At the MACE-MPA-0 (machine-learned potential) level, CoN2Sn2 (space group No. 139) (remark: doubtful: it relaxed to a cell whose proportions differ from the given one's by over 8%) shows a cell volume per atom of 13 A^3/atom.

According to r2SCAN, Cu3Ni4Zn (space group No. 139) has a cell volume per atom of 11 A^3/atom.

At the r²SCAN+rVV10 level, N17Sc18Sn4 (space group No. 164) shows a cell volume per atom of 13 A^3/atom.

According to r2SCAN, BaHfO8V2 (space group No. 164) has a cell volume per atom of 17 A^3/atom.

At the r²SCAN+rVV10 level, F4GaH (space group No. 11) shows a cell volume per atom of 11 A^3/atom.

According to HISS, GaRhS (space group No. 31) (-2% uniaxial deformation along [010]) has a cell volume per atom of 16 A^3/atom.

At the PBEsol level, Cr5W4 (space group No. 164) shows a cell volume per atom of 13 A^3/atom.

According to r2SCAN, Ca2InPd3 (space group No. 166) has a cell volume per atom of 20 A^3/atom.

At the r²SCAN+rVV10 level, Ba3SnO (space group Imma) shows a cell volume per atom of 32 A^3/atom. Measurements on Ba3SnO (Pm-3m) find a volume of 32.34 Å³/atom (diffraction).

According to r²SCAN+rVV10, chalcopyrite In0.5Al0.5As has a cell volume per atom of 25 A^3/atom.

At the PBEsol level, AuIr3Y4 (space group No. 123) (+3% uniaxial deformation along [100]) shows a cell volume per atom of 20 A^3/atom.

At the PBEsol level, chalcopyrite CdP2Si (ε_biax = +1.5% in the (001) plane) shows a cell volume per atom of 21 A^3/atom.

At the r²SCAN+rVV10 level, PdSbSe3 (space group No. 11) shows a cell volume per atom of 23 A^3/atom.

According to r²SCAN+rVV10, C4H10Cl2S2Zn (space group No. 14) has a cell volume per atom of 12 A^3/atom. In the lab, C4H10Cl2S2Zn (P21/c) shows a volume of 12.70 Å³/atom (170 K, diffraction).

According to r2SCAN, TaCo2B (space group P21/c) has a cell volume per atom of 11 A^3/atom.

At the PET-MAD-S 1.6 (machine-learned potential) level, Ag8TaZr (space group No. 12) shows a cell volume per atom of 18 A^3/atom.